Simulation summary

According to DFT-r2SCAN, scandium(III) sulfide (Pnma) (for T = 600 K) has a κ_ph of 1.4 W m-1 K-1, a lattice thermal conductivity κ_l in the absence of isotopic disorder of 1.4 W m-1 K-1, a lattice thermal conductivity at a crystallite size of 100 nm of 1.3 W m-1 K-1, a lattice thermal diffusivity α_L of 0.71 mm²/s, an isochoric heat capacity per unit volume of 2.03 MJ/(m³ K) and an anharmonic phonon linewidth as a percentage of phonon frequency (weighted by heat capacity) of 7.4. According to DFT-r2SCAN, ScNbMo14 (Cmmm) has a real part of the dielectric function at 633 nm of -4.6 and an imaginary part of the dielectric function at 633 nm of 30. According to DFT-r2SCAN, TiAu4Zn5 (P4/mmm) has an unsigned on-site spin magnetic moment (Ti, w/ SOC) of 0.81 μ_B and a total m_s (with SOC) of 1.09 μB per formula unit. At the r2SCAN+rVV10 level, CdP₂(100) with a Hf(101̄0) overlayer, fit 2 (remark: this method failed a lab check: work of separation) shows a work of separation W_sep of 2.62 J/m2. According to MN12-L, Co1 Ni1 Zr4 (I422) has a density of states within about 0.4 eV of the Fermi energy of 1.120 states/eV per atom. At the DFT-r2SCAN level, P1 S1 Sc4 Se2 (P2/m) shows a shear modulus G of 59.7 GPa, a tensile modulus of 148 GPa, a Poisson's ratio of 0.24, a volumetric mass density of 4.31 g/cm³, a bulk modulus (K) of 94.0 GPa and a universal elastic anisotropy (A_U) of 0.60. At the DFT-HSE06 level, Hf1 K2 Se2 Te1 (Cmcm) shows a calculated minimum direct band gap of 1.74 eV, a calculated band gap including spin-orbit coupling of 1.69 eV and a calculated spin-orbit-corrected direct band-gap energy of 1.69 eV. At the DFT (LDA) level, C5 Hf1 Si3 Ta1 (Cm) shows a density of states within about 0.2 eV of the Fermi energy of 0.206 states/eV per atom. According to DFT-r2SCAN, Cu2 Mn1 Pd8 (511̄) (C2/m) (remark: on (51−1), S next to Mn and Pd, H to Pd) has a kinetic barrier to dissociation of surface-bound H₂S with the r2SCAN meta-GGA of 0.18 eV and a r2SCAN TS energy for H₂S dissociation relative to the gas-phase molecule and clean surface of -0.64 eV. At the r2SCAN + SOC level, p-type transport in Ca2 Ga1 Ge1 P1 (P2₁/m) (remark: The undoped crystal's own electrons and holes change the coefficient by 10 μV/K or more up to 10¹⁹ per cm³ at 300 K, up to 10¹⁹ at 600 K and up to 10²⁰ at 900 K, and the second set's often at heavier doping and lower temperature too. Those values hang on the gap, and on giving electrons and holes the same relaxation time. r2SCAN usually makes a gap too narrow. HSE06 gives these bands a gap of 0.34 eV) shows a thermoelectric power (TEP) at 600 K with doping of 1e+18 per cubic centimetre of 40 μV K⁻¹, a thermoelectric power (TEP) at 600 K with doping of 1e+19 per cubic centimetre of 71 μV K⁻¹ and a thermoelectric power (TEP) at 600 K with doping of 1e+20 per cubic centimetre of 99 μV K⁻¹. According to PET-OMat-S (machine-learned potential), B2 scandium phosphide has a formation energy from the elements of -0.94 eV atom⁻¹. In the lab, ScP (Fm-3m) shows a formation enthalpy of -343 kJ/mol, or -1.78 eV/atom (298 K, Knudsen effusion at 1767-2209 K). At the DFT-r2SCAN level, AmBrF (P4/nmm) shows a convex hull distance ΔE_hull of 0.0 meV per atom, a cohesion energy of 4.52 eV atom⁻¹, a volumetric mass density of 8.74 g/cm³ and a spin-orbit-corrected formation energy per atom of -2.941 eV atom⁻¹.